First-principles data

With r2SCAN, harmonic, we obtain for Lu$_2$Ba$_3$O$_6$ [#167] (element: Lu) an upper edge divided by lower edge of the lowest-frequency gap in the r2SCAN phonon spectrum (set to 1 without a gap) of 1.04, a DFT-r2SCAN zero point energy of 43.5 meV/atom, a harmonic vibrational entropy at 298 K from r2SCAN of 320 J/(mol K), a centroid of the Lu-projected phonon DOS calculated with r2SCAN of 139 cm-1, a r²SCAN average force constant of lutetium of 257 N/m and an RMS displacement of Lu along one axis at 0 K (r2SCAN) of 0.0301 Å. Calculations on antifluorite magnesium silicide (Mg2Si) with DFT (PBEsol) yield a wavenumber of the lowest-lying optical phonon at the Brillouin zone centre (negative if imaginary) of 259.7 cm-1, a mean linear thermal expansivity at 300 K of 14.03 ×10⁻⁶ K⁻¹, a Grüneisen coefficient at a temperature of 300 K of 1.348, a C$_p$ at 300 K of 68.55 J/(mol K) and an entropy (298.15 K) of 76.26 J/(mol K). Measurements on Mg2Si (Fm-3m) find a linear thermal expansion coefficient of 14.8 10⁻⁶/K (CaF2 type), a Grüneisen parameter of 1.32 (high-temperature value, thermal expansion), a heat capacity of 70.29 J/(mol K) (290 to 373 K) and a standard entropy of 81.6 J/(mol K) (298 K). Calculations on TlLiTe [#129] with r2SCAN+rVV10, quasi-harmonic to first order, at constant pressure, with the electrons' part, if any yield a r2SCAN isobaric heat capacity at 300 K of 73.5 J/(mol K). Calculations on HfGe [Fm-3m] (element: Ge) with PBEsol, harmonic yield an upper bound over lower bound of the lowest phononic bandgap from DFT-PBEsol (taken as 1 without a gap) of 1.3, a zero-point vibrational energy calculated with PBEsol of 29.4 meV/atom, a vibrational entropy at 298 K (PBEsol) of 70.2 J/(mol K), a PBEsol germanium phonon band center of 200 cm-1, an average force constant of the Ge atoms from DFT-PBEsol of 182 N/m and a DFT-PBEsol per-axis ⟨u²⟩^(1/2) of Ge at T = 0 K of 0.0369 Å. Calculations on Mo$_2$Cu$_3$O$_9$ [#2] with harmonic phonons (r2SCAN, with PBEsol+U's Born charges) yield a harmonic vibrational entropy at 298 K from r2SCAN of 312 J/(mol K), a r2SCAN minimum phonon frequency ω$_{min}$ over cell-doubling modes (< 0 if imaginary) of 40 cm-1, a highest optical phonon frequency at the Gamma point calculated with r2SCAN without LO/TO splitting of 956 cm-1, a mean phonon wavenumber at the r²SCAN level of 367 cm-1, a DFT-r2SCAN zero point energy of 68.2 meV/atom and a most negative vibrational frequency with the r2SCAN meta-GGA (0 if all frequencies are real) of 0 cm-1. With DFT (PBEsol), we obtain for AlB2-type hafnium diboride (HfB2) [#191] (external pressure of 5 GPa) an entropy (298.15 K) of 40.62 J/(mol K). Experimentally, HfB2 (P6/mmm) at ambient pressure has a standard entropy of 10.2 cal/(mol K) (298 K). Calculations on AgBaAs [#194] with DFT (PBEsol) yield an entropy (298.15 K) of 134.34 J/(mol K). With PBEsol, harmonic, we obtain for CdLaCsTe$_3$ [#63] (element: Cs) an upper bound over lower bound of the lowest phononic bandgap from DFT-PBEsol (taken as 1 without a gap) of 1, a zero-point vibrational energy calculated with PBEsol of 15.8 meV/atom, a vibrational entropy at 298 K (PBEsol) of 304.8 J/(mol K), a PBEsol cesium phonon band center of 47 cm-1 and an average force constant of the Cs atoms from DFT-PBEsol of 19 N/m. With self-consistent phonons (a learned potential corrected by r2SCAN+U, on DFT's structure as the potential relaxed it when warm), we obtain for KNaNiF6 [F-43m] (temperature: 300) a vibrational entropy at 300 K by SCPH in a potential corrected to r2SCAN+U of 243.0 J/(mol K) and a lowest temperature of dynamical stability (SCPH, r2SCAN+U-corrected MLIP) of 120 K. With PBEsol, quasi-harmonic to first order, at constant pressure, with the electrons' part, if any, we obtain for sphalerite-type cadmium selenide (CdSe) a C$_p$ at 300 K (PBEsol) of 48.2 J/(mol K). In the lab, CdSe (P63mc) shows a heat capacity of 49.4 J/(mol K) (298 K, experimental value quoted from handbooks). With PBEsol, quasi-harmonic to first order, at constant pressure, we obtain for Re$_2$LaSi$_2$ [#74] a C$_p$ at 300 K (PBEsol) of 115.5 J/(mol K). With PBEsol, quasi-harmonic to first order, at constant pressure, with the electrons' part, if any, we obtain for AgZn5 [Cmmm] a C$_p$ at 300 K (PBEsol) of 156.0 J/(mol K). Calculations on zinc-blende gallium phosphide (GaP) with DFT (PBEsol) yield a mean linear thermal expansivity at 300 K of 4.907 ×10⁻⁶ K⁻¹, a Grüneisen coefficient at a temperature of 300 K of 0.693, a C$_p$ at 300 K of 43.76 J/(mol K) and an entropy (298.15 K) of 52.60 J/(mol K). In the lab, it shows a linear thermal expansion coefficient of 4.6 10⁻⁶/K (300 K), a Grüneisen parameter of 0.76 (high-temperature value, thermal expansion), a heat capacity of 44.4 J/(mol K) (298 K) and a standard entropy of 52.3 J/(mol K) (cubic, 298 K). Calculations on HfH [P42/mmc] (element: H) with a learned potential, harmonic, on a structure that the potential relaxed and DFT didn't yield an upper-to-lower edge frequency ratio of the lowest phonon band gap (machine-learning potential, 1 if no gap) of 6.07, a vibrational zero-point energy calculated with a machine learning force field of 132.3 meV/atom, a vibrational entropy at 298 K by a learned potential of 42.8 J/(mol K), a H phonon band center (MLIP) of 1310 cm-1 and a MLIP-predicted per-axis RMS thermal displacement of H atoms at 298 K of 0.126 Å. With harmonic phonons (r2SCAN+U, with PBE+U's Born charges), we obtain for ZnCrF6 [R-3] an average vibrational frequency from r2SCAN with a Hubbard U correction of 300 cm-1, a phonon ω$_{max}$ (r2SCAN+U) of 717 cm-1, a zero-point energy (r2SCAN+U) of 55.7 meV/atom and a vibrational heat capacity C$_v$ at 298 K from r2SCAN+U harmonic phonons of 164.0 J/(mol K). With DFT (PBEsol), we obtain for NaCl-type potassium hydride (KH) (remark: doubtful) a mean linear thermal expansivity at 300 K of 36.32 ×10⁻⁶ K⁻¹, a Grüneisen coefficient at a temperature of 300 K of 1.136, a C$_p$ at 300 K of 39.18 J/(mol K) and an entropy (298.15 K) of 50.34 J/(mol K). Measurements on it find a linear thermal expansion coefficient of 39 10⁻⁶/K (293 to 673 K) and a heat capacity of 37.91 J/(mol K). Calculations on c-silicon (Si) with DFT (PBEsol) yield a mean linear thermal expansivity at 300 K of 2.265 ×10⁻⁶ K⁻¹, a Grüneisen coefficient at a temperature of 300 K of 0.386, a C$_p$ at 300 K of 19.98 J/(mol K) and an entropy (298.15 K) of 19.66 J/(mol K). Measurements on it find a linear thermal expansion coefficient of 2.59 10⁻⁶/K (diamond, 300 K), a Grüneisen parameter of 0.44 (298 K, heat capacity taken from Debye model, expansion and bulk modulus), a heat capacity of 20 J/(mol K) (diamond, 300 K) and a standard entropy of 18.8 J/(mol K) (298.15 K, evaluated compilation). Calculations on triclinic F$_{3}$MnO$_{3}$W [P1, no. 1] with PET-OMat, quasi-harmonic to first order, at constant pressure (on a structure that the potential relaxed and DFT didn't) yield a C$_p$ at 300 K (MLIP) of 159.2 J/(mol K). Calculations on Th$_4$Si$_3$ [#220] with PBEsol, quasi-harmonic to first order, at constant pressure, with the electrons' part, if any yield a C$_p$ at 300 K (PBEsol) of 169.4 J/(mol K). With PET-MAD, anharmonic (SCPH), at 300 K, on a structure that the potential relaxed and DFT didn't, we obtain for Pb$_3$Ag$_2$Se$_4$ [#166] (temperature: 300) a V(300 K) from SCPH with an ML potential of 27.48 Å3/atom and a S$_{vib}$ (300 K, SCPH, MLIP) of 466.2 J/(mol K). Calculations on tetragonal molybdenum monoboride with PBEsol with the coupling to phonons yield an electronic specific heat coefficient γ of 2.07 mJ/(mol K²). As measured, MoB (phase not stated) has a Sommerfeld coefficient of 2.32 mJ/(mol K²). With PET-OMAD-S (machine-learned potential), we obtain for AlB2-type vanadium diboride (VB2) [#191] a wavenumber of the lowest-lying optical phonon at the Brillouin zone centre (negative if imaginary) of 459.8 cm-1, a mean linear thermal expansivity at 300 K of 5.254 ×10⁻⁶ K⁻¹, a CTE perpendicular to c at 300 K of 3.827 ×10⁻⁶ K⁻¹, a linear expansion coefficient α$_{∥c}$ at 300 K of 8.107 ×10⁻⁶ K⁻¹, a Grüneisen coefficient at a temperature of 300 K of 1.351 and a C$_p$ at 300 K of 45.48 J/(mol K). When VB2 (P6/mmm) is measured, the linear thermal expansion coefficient is 7.6 10⁻⁶/K, the linear thermal expansion coefficient is 4.7 10⁻⁶/K (in the basal plane, 300 K, high-temperature X-ray powder diffraction), the linear thermal expansion coefficient is 7.5 10⁻⁶/K (AlB2 type) and the heat capacity is 46.98 J/(mol K) (AlB2 type). Calculations on CaMg2N2 [P-3m1] with DFT (PBEsol) yield an entropy (298.15 K) of 88.05 J/(mol K). With DFT-LDA, we obtain for ordered ScAs$_{0.5}$P$_{0.5}$ [#123] a mean linear thermal expansivity at 300 K of 9.510 ×10⁻⁶ K⁻¹, a Grüneisen coefficient at a temperature of 300 K of 1.469, a C$_p$ at 300 K of 45.54 J/(mol K) and an entropy (298.15 K) of 51.10 J/(mol K). With r2SCAN, harmonic, at constant volume, we obtain for CdRbP [#194] a lattice specific heat at 298 K in the harmonic approximation (r2SCAN) of 71.4 J/(mol K). Calculations on RhLuGe [#62] with PET-MAD, by thermodynamic integration yield a melting temperature T$_m$ calculated with a foundation potential of 1892 K, a heat of fusion by a universal potential of 94.5 kJ/mol and a solid-to-liquid volume change predicted by a foundation-model potential of 7.8 %. With DFT (PBEsol), we obtain for Cs2PtC2 [P-3m1] a wavenumber of the lowest-lying optical phonon at the Brillouin zone centre (negative if imaginary) of 26.61 cm-1, a mean linear thermal expansivity at 300 K of 20.79 ×10⁻⁶ K⁻¹, a CTE perpendicular to c at 300 K of 34.67 ×10⁻⁶ K⁻¹, a linear expansion coefficient α$_{∥c}$ at 300 K of -6.979 ×10⁻⁶ K⁻¹, a Grüneisen coefficient at a temperature of 300 K of 1.364 and a C$_p$ at 300 K of 106.75 J/(mol K). Calculations on ZrY$_3$B$_8$ [#191] with DFT (PBEsol) yield a mean linear thermal expansivity at 300 K of 5.744 ×10⁻⁶ K⁻¹, a Grüneisen coefficient at a temperature of 300 K of 1.265, a C$_p$ at 300 K of 212.4 J/(mol K) and an entropy (298.15 K) of 171.8 J/(mol K). With PBEsol, harmonic, we obtain for NaLuO2 [R-3m] (element: Na) an upper bound over lower bound of the lowest phononic bandgap from DFT-PBEsol (taken as 1 without a gap) of 1, a zero-point vibrational energy calculated with PBEsol of 51.3 meV/atom, a vibrational entropy at 298 K (PBEsol) of 94.4 J/(mol K), a PBEsol sodium phonon band center of 191 cm-1, an average force constant of the Na atoms from DFT-PBEsol of 53 N/m and a DFT-PBEsol per-axis ⟨u²⟩^(1/2) of Na at T = 0 K of 0.0643 Å. With PET-OMAD-S (machine-learned potential), we obtain for AlB2-type titanium diboride (TiB2) a mean linear thermal expansivity at 300 K of 5.469 ×10⁻⁶ K⁻¹, a Grüneisen coefficient at a temperature of 300 K of 1.348, a C$_p$ at 300 K of 44.40 J/(mol K) and an entropy (298.15 K) of 27.672 J/(mol K). In the lab, it shows a linear thermal expansion coefficient of 8.1 10⁻⁶/K (298 to 1573 K), a heat capacity of 44.1 J/(mol K) (298.15 K) and a standard entropy of 28.49 J/(mol K) (AlB2 type, 298 K). With harmonic phonons (r2SCAN, with PBEsol's Born charges), we obtain for GdF$_3$ (gadolinium fluoride) [#176] an upper edge divided by lower edge of the lowest-frequency gap in the r2SCAN phonon spectrum (set to 1 without a gap) of 1.1, a DFT-r2SCAN zero point energy of 48.3 meV/atom, a harmonic vibrational entropy at 298 K from r2SCAN of 95.6 J/(mol K) and a lattice specific heat at 298 K in the harmonic approximation (r2SCAN) of 86.4 J/(mol K). In experiments on GdF3 (Pnma), the heat capacity is 88.4 J/(mol K) (298.15 K). In experiments on GdF3 (orthorhombic, Pnma), the standard entropy is 114.77 J/(mol K) (298.15 K). With DFT (PBEsol), we obtain for nitratine (NaNO3) [R-3c] a wavenumber of the lowest-lying optical phonon at the Brillouin zone centre (negative if imaginary) of 68.01 cm-1, a mean linear thermal expansivity at 300 K of 38.18 ×10⁻⁶ K⁻¹, a Grüneisen coefficient at a temperature of 300 K of 1.391, a C$_p$ at 300 K of 87.05 J/(mol K) and an entropy (298.15 K) of 112.70 J/(mol K). In the lab, it shows a heat capacity of 22.24 cal/(mol K) (II, 298 K) and a standard entropy of 116.3 J/(mol K) (298 K).